Calculated properties

We ran r²SCAN on Sc3AlN2 (P63/mmc) and found that its plasma frequency is 3.96 eV, its rms Fermi velocity is 4.94 ×10⁵ m/s, its resistivity times mean free path is 16.3 ×10⁻¹⁶ Ω m², its lowest plasma frequency is 1.41 eV, its highest plasma frequency is 4.74 eV and its resistivity times mean free path along best axis is 11.6 ×10⁻¹⁶ Ω m². We ran r²SCAN on Ce2TiTaN5 (Cmc21) and found that its net moment is 0.17 μB per atom. We ran r²SCAN on Pb3Mg3(TeO6)(PO4)2 (#150) and found that its strongest infrared line is 1039 cm-1, its strongest infrared line's intensity is 2381 km/mol, its total infrared intensity is 15179 km/mol and its highest polar longitudinal frequency is 1102 cm-1. We ran r²SCAN on Mg3RhCu2 (#123) and found that its states at the Fermi level is 0.31 per eV per atom. When Fe2Co3Pt (#164) is calculated with EAM (force field) (remark: without LO-TO splitting), the top optical phonon is 297 cm⁻¹. When PtPd2Zn6 (#12) is calculated with HSE06, the calculated band gap is 0.00 eV. We ran PET-OMat-S (machine-learned potential) on PbZn2HgSe2Te2 (Cm) and found that its lowest optical phonon at the zone centre (negative if imaginary) is 20.43 cm⁻¹. We ran r2SCAN+rVV10 and r2SCAN on CuAuAl2Te4 (#82) (remark: signs depend on the cell's orientation) and found that its piezoelectric stress coefficient (e14) is -0.07 C/m², its piezoelectric stress coefficient (e15) is 0.04 C/m², its piezoelectric stress coefficient (e31) is 0.02 C/m² and its piezoelectric stress coefficient (e36) is 0.03 C/m². When CaBiO3 (R3) is calculated with r²SCAN, the elastic constant (C11) is 202 GPa, the elastic constant (C12) is 102 GPa, the elastic constant (C13) is 83.0 GPa, the elastic constant (C33) is 133 GPa, the elastic constant (C44) is 53.4 GPa and the elastic constant (C14) is 0.5 GPa. We ran r²SCAN on Sm3InN (#221) and found that its electrons per atom (filled shells, N 2p) is 4.0 and its band centre from the Fermi level (filled shells, N 2p) is -3.46 eV. We ran r2SCAN+rVV10 on dibismuth tritelluride (#160) (600 K) and found that its lattice thermal conductivity is 0.86 W/(m K), its isotopically pure lattice thermal conductivity is 0.86 W/(m K), its lattice thermal conductivity in 100 nm grains is 0.62 W/(m K), its lattice thermal diffusivity is 0.74 mm²/s, its isochoric heat capacity is 1.16 MJ/(m³ K) and its heat capacity weighted anharmonic linewidth percent of frequency is 6.3. We ran r²SCAN on MnCo2As (#129) and found that its volume is 13.2 Å³ per atom. We ran r²SCAN on a neutral Ca vacancy in Ca3WO6 (P21/c) (site 2a at 0 0 0, Ca-rich) and found that its change of net moment is 0.0 μB. We ran r²SCAN on Nb2TaMo3 (#10) and found that its resistivity at 300 K is 6.5 μΩ cm. Experimentally, NaSbS2 (P-1) has a volume of 23.95 Å³/atom (diffraction). We ran GGA-PBE on monoclinic sodium metathioantimonite and found that its volume is 24.9 Å³ per atom. When Sc4InN5 (I4/m) is calculated with r²SCAN, the mean electron mass is 0.52 electron masses.